Calculated properties

With DFT (PBEsol), we obtain for Ga₂SeTe₂ (Imm2, No. 44) a bulk modulus of 27 GPa. Measurements on Ga2SeTe2 (defect zincblende, semi-periodic 2D vacancy structures, F-43m) find a bulk modulus of 40.5 GPa (powder, 300 K, high-pressure X-ray diffraction in diamond anvil cell).
With r2SCAN with HSE06 band edges, we obtain for Cd_Ba in Ba₂Cu₂Cd₂S₅ (C2/m, No. 12) (at the defect's most favorable μ limit) a formation energy with Fermi level in mid gap of 1.17 eV.